When Sc$_3$HfZr$_4$N$_8$ (R$\bar{3}$m) is calculated with r2SCAN, the volume-normalised absorption cross-section of a small spherical particle in water over 400–700 nm is 50 μm²/μm³ and the volume-normalised absorption cross-section of a small spherical particle in water over 700–1350 nm is 2.0 μm²/μm³.
When CsTlVCl6 (C2) is calculated with r²SCAN+U+rVV10, the electron band mass is 8.10 mₑ.
When ScCd2 (P6/mmm) is calculated with PBEsol, the C$_{13}$ is 39.84 GPa, the C$_{33}$ is 105.7 GPa, the C$_{44}$ is 30.39 GPa, the Poisson's ratio (Hill) is 0.274, the longitudinal sound speed in the polycrystalline material is 4.176 km/s and the polycrystalline transverse sound velocity is 2.329 km/s.
When Sr2MgIn2N4 (C2/m) is calculated with r2SCAN, the net magnetization is 0.0 μ_B/atom.
We ran r2SCAN on Sr$_2$Bi (I4/mmm) and found that its cell volume per atom is 40 Å3/atom. Experimentally, it has a volume of 36.98 Å³/atom (diffraction).
When C$_{22}$H$_{18}$N$_4$O$_6$ (P$\bar{1}$) is calculated with r²SCAN+rVV10, the effective electron mass at 17° to the [1$\bar{1}$$\bar{1}$] direction is 1.9 mₑ, the effective electron mass at 18° to the [110] direction is 2.8 mₑ and the effective electron mass at 20° to the [101] direction is 5.2 mₑ.
We ran r2SCAN on Ca4OCl6 (P63mc) (at 300 K) and found that its lattice thermal conductivity is 1.0 W/m-K, its κ$_L$ (isotopically pure) is 1.0 W/m-K, its lattice contribution to the thermal conductivity with 100 nm grains is 0.93 W/m-K, its lattice thermal diffusivity is 0.59 mm²/s, its C$_V$ is 1.73 MJ/(m³ K) and its anharmonic linewidth/frequency (heat-capacity-weighted, %) is 4.8.
We ran revPBE on Na$_2$WO$_4$ (Fd$\bar{3}$m) and found that its heat of formation is -2.1 eV/atom. Experimentally, it has a formation enthalpy of -1545 kJ/mol (reaction calorimetry).
We ran r2SCAN on Sc$_2$Si$_3$ (Fdd2) and found that its phonon cutoff frequency is 389 cm⁻¹, its mean phonon frequency is 243 cm⁻¹, its Debye characteristic temperature from the first moment of the phonon spectrum is 467 K, its maximum phonon gap width Δω$_{max}$ is 26 cm⁻¹, its zero-point energy is 45.3 meV per atom and its specific isochoric heat capacity c$_v$ at T = 298 K is 0.634 kJ/(kg K).
When a-Si$_{0.79}$Ca$_{0.21}$O$_x$N$_y$ (N/(N+O) = 0.32) is calculated with r²SCAN+rVV10 (remark: a learned potential made the glass; this method failed its lab check; its conductivities tend to be low), the κ$_{AF}$(300 K) is 0.942 W/m-K and the α(300 K) is 0.478 mm²/s.
When zinc selenide (110) [F$\bar{4}$3m] deposited on copper indium sulfide (110) [I$\bar{4}$2d] is calculated with r²SCAN+rVV10, the valence band offset E$_v$(ZnSe) − E$_v$(CuInS$_2$) is -0.68 eV.
We ran r2SCAN on WNiRhPt (I$\bar{4}$m2) and found that its V$_{zz}$(Rh) is -0.49 ×10²¹ V/m² and its (V$_{xx}$ − V$_{yy}$)/V$_{zz}$ at the Rh site is 0.00.
We ran r2SCAN on CoNi$_4$Si$_{10}$ (C2/m) (-2% strain applied along the [001] axis) and found that its first-shell Ni bond distance (max.) is 2.339 angstrom and its average Poisson strain is 0.427 %.
We ran HSE06 on Li$_2$Sc$_2$NpS$_6$ (C2/m) and found that its theoretical electronic band gap is 2.8 eV.
We ran r2SCAN on WGa4 (Im-3m) and found that its real part of the dielectric function at 633 nm is 16 and its absorptive part ε$_2$ of the complex permittivity for 633 nm light is 11.
When LaMgPt$_2$Si$_2$ (P$\bar{3}$m1) is calculated with r2SCAN, the La 5d projected DOS at the Fermi level (states/eV per La atom) is 0.77, the La 4f projected DOS at the Fermi level (states/eV per La atom) is 0.090, the Pt 5d projected DOS at the Fermi level (states/eV per Pt atom) is 0.25 and the Si 3p projected DOS at the Fermi level (states/eV per Si atom) is 0.49.
When KCdBiBr$_6$ (P312) is calculated with PBEsol, the heat of formation is -1.1 eV/atom.
When Hf2NbGe6 (C222) is calculated with r2SCAN, the stiffness matrix element C$_{44}$ is 86.7 GPa, the stiffness matrix element C$_{55}$ is 90.8 GPa and the stiffness matrix element C$_{66}$ is 110 GPa.
When La$_4$RhPtAu$_2$ (P2/m) is calculated with r2SCAN, the total DOS at the Fermi energy calculated with SOC is 0.57 per eV per atom.
When Ti$_3$SiC (Cmcm) is calculated with r2SCAN, the unscreened Drude ħω_p is 3.86 eV, the lowest bare plasma energy over all polarisations is 2.60 eV, the lowest plasmon energy is 19.99 eV, the α$_s$ (opaque sample) is 48 %, the daylight transmission at 10 nm thickness is 27 % and the energy width ΔE of the hyperbolic window is 0.00 eV.
When Ba$_3$TiIr$_2$O$_9$ (P6$_3$/mmc) is calculated with r2SCAN, the vib. free energy (50 K) is 55 meV per atom, the vib. free energy (100 K) is 53 meV per atom, the vib. free energy (200 K) is 41 meV per atom, the vib. free energy (298 K) is 21 meV per atom, the vib. free energy (600 K) is -79 meV per atom and the vib. free energy (1000 K) is -268 meV per atom.
When CoZrF$_6$ (R$\bar{3}$m) is calculated with r²SCAN+U, the number of 3d electrons per cobalt atom in filled states is 7.1, the centre of gravity of the occupied Co 3d states with respect to the top of the valence band is -2.01 eV, the number of 4d electrons per zirconium atom in filled states is 1.5, the centre of gravity of the occupied Zr 4d states with respect to the top of the valence band is -4.88 eV, the number of 2p electrons per fluorine atom in filled states is 5.6 and the centre of gravity of the occupied F 2p states with respect to the top of the valence band is -3.93 eV.
We ran r2SCAN on KAl$_2$Sb$_2$O$_6$F (R32) and found that its heat of formation is -2.4 eV/atom.
We ran r2SCAN on Ca$_2$MgGa$_7$ (P$\bar{4}$m2) and found that its Bader volume averaged over Ca sites is 15.0 Å^3, its Bader volume averaged over Mg sites is 6.9 Å^3 and its Bader volume averaged over Ga sites is 23.6 Å^3.